An isolated sheet of MoS4Zr [Pmmn] (number of layers: 2) was studied in PBE+D3(BJ), where its cleaving energy equals 0.53 J/m².

B1 HNa was studied in DFT (PBE), where its V/N equals 14.1 Å³/atom. Experimentally, it has a volume of 14.53 Å³/atom (diffraction).

Within r2SCAN+rVV10, K2Ti2O5·2H2O [C2/m] is found to have a V/N of 11.8 Å³/atom.

NaZr3TiN5 [C2/m] was studied in PBEsol, quasi-harmonic to first order, where its mean linear thermal expansivity at 300 K calculated with the PBEsol functional equals 8.0 ppm/°C, its average linear thermal expansion coefficient from 300 to 1000 K calculated with PBEsol equals 9.4 ppm/°C, its average Grüneisen parameter at 300 K (PBEsol) equals 1.89 and its thermal pressure coefficient αK_T at 300 K (PBEsol) equals 5.45 MPa/K.

B3Ca3La2O12Y [P1] was studied in hybrid DFT (HSE06), where its computed E_gap equals 5.68 eV.

BaNdO(BO3) [Pm] was studied in DFT (r2SCAN), where its V/N equals 15.3 Å³/atom.

Within r2SCAN, for the best-conducting or the mean polarisation, PdPtAl2 [Fm-3m] (remark: above a zero of ε1 at 2.38 eV that is too damped to count) is found to have an energy of the first plasmon for the polarisation of highest conductivity or averaged over polarisations of 19.27 eV.

Within DFT (PBEsol), anatase-type O2Sn is found to have a softest optical mode frequency at q = 0 (negative if unstable) of 144.3 cm-1, a direction-averaged lattice contribution to the thermal conductivity at 300 K of 19.70 W/m·K, a κ_lat ⊥ c at 300 K of 22.73 W/m·K, a lattice contribution to the c-axis thermal conductivity at 300 K of 13.63 W/m·K and a direction-averaged lattice contribution to the thermal conductivity at 300 K with every element isotopically pure of 20.17 W/m·K. When O2Sn (P42/mnm) is measured, the thermal conductivity is 0.302 W/(cm K) (ceramic, 310.5 K, 98 wt% O2Sn, bulk density 6.56 g/cm3). When O2Sn (rutile, P42/mnm) is measured, the thermal conductivity is 55 W/(m K) (in the basal plane). When O2Sn (tetragonal, P42/mnm) is measured, the thermal conductivity is 51.4 W/(m K) (single crystal, along c, 298 K, laser flash).

Within DFT (PBEsol), CuAu-type GaInP2 ((001) in-plane biaxial strain of +3%) is found to have a lattice parameter along the a axis of 4.105 Å, a unit-cell parameter c of 5.509 Å, a ρ of 4.409 g/cm3, an average nearest-neighbor distance ⟨d_NN⟩ of 2.442 Å, a shortest Ga–neighbor distance in the first coordination shell of 2.409 Å and a d_max from Ga to its first coordination shell of 2.409 Å.

Within DFT (r2SCAN), PPt2Sr [P6222] is found to have a net magnetization of 0.00 μB per atom.

FeLa2O6Rh [R-3] was studied in r2SCAN+U, where its ΔH_f equals -2.66 eV atom⁻¹.

LiF [P63/mmc] was studied in DFT (r2SCAN), where its ρ equals 2.70 g/cm3 and its E_coh equals 4.35 eV atom⁻¹. In experiments on LiF (Fm-3m), the density is 2.635 g/cm³ (298 K) and the cohesive energy is 854.33 kJ/mol (298.15 K, atomisation enthalpy at 298 K).